Simulation summary

| formula | symmetry | case | theory | volume [Å³ per atom] | experimental value |
|---|---|---|---|---|---|
| ordered InP₀.₂Sb₀.₈ | I-4 | - | PET-OMat-S+D3(BJ) (machine-learned potential) | 32.9 | - |
| Rb2PbZnCl6 | R-3 | - | r²SCAN+rVV10 | 28.3 | - |
| In₂PPd₈ | Immm | - | r2SCAN | 15.9 | - |
| Ba₃MgSi₂ | Ibam | - | r2SCAN | 34.7 | - |
| KNa4Cu3Cl12 | Im-3 | - | r2SCAN | 23.7 | - |
| ilmenite-type zinc tin trioxide | R-3 | - | r2SCAN | 11.4 | - |
| ordered Ga₀.₄Al₀.₆As₀.₈Sb₀.₂ | Imm2 | - | PET-MAD-S 1.6 (machine-learned potential) | 24.1 | - |
| Cs₂F₄Zn | I4/mmm | - | r2SCAN | 18.9 | - |
| Cu₂Zn₉Zr₃ | Immm | - | r2SCAN | 15.4 | - |
| Na₄Pu₃S₈Zr | R-3m | - | r2SCAN | 22.9 | - |
| BI₁₂Zr₆ | R-3 | - | r²SCAN+rVV10 | 32.6 | volume 32.05 Å³/atom (diffraction) |
| Ag₂MnPbS₄ | I-42m | - | PBEsol | 22.8 | - |
| PdPtAgZn | I4/mmm | - | r2SCAN | 15.1 | - |
| NiAl₁₋ₓScₓ (x = 0.267) | Pm-3m | randomly substituted solid solution | r2SCAN | 12.8 | - |
| Cl₄Cs₂GeI₂ | I4/mmm | - | r2SCAN | 34.9 | - |
| hydrogen | P6₃/mmc | - | sX-LDA | 7.9 | - |